{"compound": "LaNi₆Cu₆", "space_group": "Immm", "method": "r²SCAN", "orbital-resolved DOS at EF for La 5d (eV⁻¹ per La atom)": 0.28, "orbital-resolved DOS at EF for La 4f (eV⁻¹ per La atom)": 0.048, "orbital-resolved DOS at EF for Ni 3d (eV⁻¹ per Ni atom)": 0.82, "orbital-resolved DOS at EF for Cu 3d (eV⁻¹ per Cu atom)": 0.11}
{"compound": "wakefieldite (YVO₄)", "system": "neutral Va_Y", "method": "r²SCAN", "vacancy-induced change in total magnetic moment [μB]": 1}
{"compound": "MnGa₂S₄", "space_group": "P4̄2m", "method": "r²SCAN", "energy separation to the next valence band of the same spin [eV]": 0.00}
{"compound": "AlAs", "system": "Si_Al–v_Al complex", "method": "HSE06", "remark": "Si_Al–v_Al can rearrange into a lower defect; shallow levels aren't counted", "highest stable q [e]": 1, "min. stable charge state [e]": -2}
{"compound": "Cs₂LiIrBr₆", "space_group": "P3̄m1", "method": "r²SCAN", "lowest zone-center optical phonon frequency (negative if imaginary) [cm^-1]": 39.16, "mean clamped-ion dielectric constant": 3.343, "long-wavelength refractive index n∞ averaged over polarisation directions": 1.828, "extraordinary minus ordinary refractive index": 0.000}
{"compound": "Sc₂GeSe₄", "space_group": "Fd3̄m", "system": "electrons in the conduction band", "method": "HSE06+SOC", "maximum power factor divided by relaxation time at 300 K [×10¹⁰ W/(m K² s)]": 34, "maximum power factor divided by relaxation time at 600 K [×10¹⁰ W/(m K² s)]": 65, "maximum power factor divided by relaxation time at 900 K [×10¹⁰ W/(m K² s)]": 84}
{"compound": "CsTlSnCl₄", "space_group": "I4mm", "method": "r2SCAN+rVV10", "main component Vzz of the EFG tensor at Sn [×10²¹ V/m²]": -3.91, "asymmetry parameter of the electric field gradient at Sn": 0.00}
{"compound": "HfZrNb₂Ge₂", "space_group": "I4mm", "method": "r²SCAN", "lightness (L*)": 79, "a*": -1, "b* (CIELAB color)": 5, "CIELAB chroma": 5}
{"compound": "CoIr3Sb4Te4", "space_group": "R3", "method": "r²SCAN", "mean atomic volume [Å3/atom]": 22}
{"compound": "Pb₃ZnSTe₃", "space_group": "Amm2", "method": "PBEsol", "remark": "without LO-TO splitting", "highest Γ-point phonon frequency [cm^-1]": 218}
{"compound": "ScTe", "space_group": "P6₃/mmc", "system": "300 K", "method": "r²SCAN", "remark": "metallic, and in good metals electrons carry most of the heat; the lattice part leaves out scattering by electrons, so may be too high", "electronic thermal conductivity from the Wiedemann–Franz law at 300 K [W/m-K]": 9.0, "κ_lat [W/m-K]": 4.9, "κL (isotopically pure) [W/m-K]": 4.9, "phonon thermal conductivity κph in grains of size 100 nm [W/m-K]": 3.3, "lattice thermal diffusivity αL [mm²/s]": 3.1, "isochoric heat capacity Cv [MJ/(m³ K)]": 1.56, "heat-capacity-weighted anharmonic phonon linewidth as a percentage of frequency": 2.2}
{"compound": "ZnC₄H₄SeS₃", "space_group": "P1", "method": "PBEsol", "remark": "doubtful", "hole conductivity effective mass (directional harmonic mean) [m_0]": 2.098}
{"compound": "Y₂CoNi₃P₄", "space_group": "P4̄m2", "method": "r²SCAN", "orbital-resolved DOS at EF for Y 4d (eV⁻¹ per Y atom)": 0.21, "orbital-resolved DOS at EF for Co 3d (eV⁻¹ per Co atom)": 0.23, "orbital-resolved DOS at EF for Ni 3d (eV⁻¹ per Ni atom)": 0.20, "orbital-resolved DOS at EF for P 3p (eV⁻¹ per P atom)": 0.14}
{"compound": "GeS", "space_group": "P2₁/m", "system": "hole carriers", "method": "HSE06+SOC", "maximum power factor divided by relaxation time at 300 K [×10¹⁰ W/(m K² s)]": 15, "maximum power factor divided by relaxation time at 600 K [×10¹⁰ W/(m K² s)]": 45, "maximum power factor divided by relaxation time at 900 K [×10¹⁰ W/(m K² s)]": 77}
{"compound": "CsTa(AsO₄)₂", "space_group": "C2/m", "method": "r2SCAN+SOC", "hole-band spin splitting [meV]": 0.00, "valence-band spin-splitting strength αv [eV Å]": 0.00, "spin splitting of the conduction band [meV]": 0.00, "conduction-band spin-splitting constant α [eV Å]": 0.00}
{"compound": "Ba2Mg2AlGa5", "space_group": "C222", "method": "LDA", "mean atomic volume [Å3/atom]": 22}
{"compound": "C₃H₉SBr", "space_group": "P2₁/m", "experiment": "volume 11.15 Å³/atom (293 K, diffraction)", "method": "r2SCAN+rVV10", "mean atomic volume [Å3/atom]": 10}
{"compound": "Pb₂Mg₆Se₄Te₃S", "space_group": "Fmm2", "system": "-2% (001) biaxial strain", "method": "PBEsol", "computed minimum vertical band gap [eV]": 1.350}
{"compound": "Hf(O₂)(SO₄)", "space_group": "Pnma", "method": "r²SCAN", "conduction-band density-of-states effective mass [m_0]": 4.6, "effective density of states for electrons at T = 300 K [cm^-3]": 2.5e+20, "energy offset of the second conduction band from the first [eV]": 0.00, "hole eff. mass [m_0]": 3.1, "hole DOS effective mass [m_0]": 12, "hole effective density of states (Nv) at 300 K [cm^-3]": 1.1e+21}
{"compound": "Sc₂WB₆", "space_group": "P6₃/mmc", "method": "r²SCAN", "formation energy per atom [eV per atom]": -0.8}
{"compound": "CaAuAl", "space_group": "P6̄2m", "method": "HISS", "computed bandgap [eV]": 0.0}
{"compound": "Na₂Si₃O₇", "space_group": "C2/c", "method": "r²SCAN", "main component Vzz of the EFG tensor at Na [×10²¹ V/m²]": 1.20, "asymmetry parameter of the electric field gradient at Na": 0.44, "size of the Na NMR quadrupolar coupling CQ [MHz]": 3.02, "highest ν_NQR(Na) [MHz]": 1.56}
{"compound": "ScMg₃Ag₂", "space_group": "P6₃/mmc", "method": "r²SCAN", "volume-normalized absorption cross section of a small nanosphere in water (400–700 nm) [μm²/μm³]": 19, "volume-normalized absorption cross section of a small nanosphere in water (700–1350 nm) [μm²/μm³]": 5.9}
{"compound": "Sb₃AlAs₄", "space_group": "P3m1", "method": "PBEsol", "mean atomic volume [Å3/atom]": 30}